Q: What does r2SCAN give for a (010) slab of Zn₃SeTe₂ (No. 9) (6.3 Å film)?
A: The surface electron affinity is 3.52 eV.

Q: What does r2SCAN+rVV10 with HSE06 band edges give for Cm ScAl3N4(010) [wurtzite (11-20)] on P63/mmc Al5C3N(0001)?
A: The valence band offset of ScAl₃N₄ with respect to Al₅C₃N is -1.11 eV and the conduction band offset of ScAl₃N₄ with respect to Al₅C₃N is 1.62 eV.

Q: What does HSE06 give for SnZnSe₂ (No. 8)?
A: The softest optical mode frequency at q = 0 (negative if unstable) is 47.52 1/cm.

Task: estimate the r2SCAN result for Ir₃Zn₇ (No. 12).
Answer: enthalpy of formation -0.25 eV atom⁻¹

Q: What does r2SCAN give for Rb₂PdRh₂S₄ (No. 69)?
A: The magnetic moment per atom is 0.00 μ_B/atom.

In experiments on Ba2In2O5 (Ima2), a = 16.754, b = 6.105, c = 5.973 Å (diffraction, on the paper's own axes).
Q: What does r2SCAN give for barium indium oxide (No. 46) (+1.2% uniaxial strain along [100])?
A: The lattice parameter along the a axis is 16.91 Å, the length of lattice vector b is 6.101 Å, the unit-cell parameter c is 5.961 Å, the D_calc is 6.311 g cm⁻³, the average nearest-neighbor distance is 2.216 Å and the distance from indium to the closest atom in its first coordination shell is 2.049 Å.

Q: What does HSE06 give for a neutral vanadium-on-Mo antisite defect (site 1 of 3) in TaVMo₆ (No. 123) (32-atom cell)?
A: The average DOS within approximately ±0.4 eV of the Fermi level is 0.423 states/eV per atom.

Task: estimate the r2SCAN+SOC result for ZrFeZn (Imma).
Answer: spin-only saturation magnetization μ₀M_s 0.34 T

Q: What does Boltzmann equation in PET-MAD, on a structure that the potential relaxed and DFT didn't give for Li₄ScCl₇ (No. 216) (temperature: 300)?
A: The average κ_L at room temperature (MLIP, BTE) is 1.85 W m⁻¹ K⁻¹, the phonon thermal conductivity in the direction of highest conductivity at room temperature from Boltzmann transport calculations with an ML potential is 1.85 W m⁻¹ K⁻¹, the lattice thermal conductivity along the least conductive direction at room temperature (BTE, machine-learned potential) is 1.85 W m⁻¹ K⁻¹, the anisotropy factor κ_lat(max)/κ_lat(min) at room temperature from the BTE with MLIP force constants is 1.00, the orientation-averaged phonon thermal conductivity at room temperature excluding phonon-isotope scattering (BTE with MLIP force constants) is 1.87 W m⁻¹ K⁻¹ and the average phonon linewidth-to-frequency ratio at room temperature from the Boltzmann transport equation with a machine-learned interatomic potential is 4.80 %.

Q: What does PBEsol give for CePt₂Al₂ (No. 129)?
A: The calculated electronic band gap is 0.00 eV.

Task: estimate the HSE06 result for K₄Sr(CN₂)₃ (No. 229).
Answer: calculated smallest direct gap 5.10 eV and calculated band-gap energy (incl. SOC) 4.74 eV

Task: estimate the derived from the RPA on the spins' coupling (on r2SCAN+U's orbitals) result for CuC₄H₄O₄·H₂O (No. 31) (remark: too small to rank the orders).
Answer: ΔE_RPA = E(FM) − E(lowest antiparallel order) 0.0 meV per magnetic atom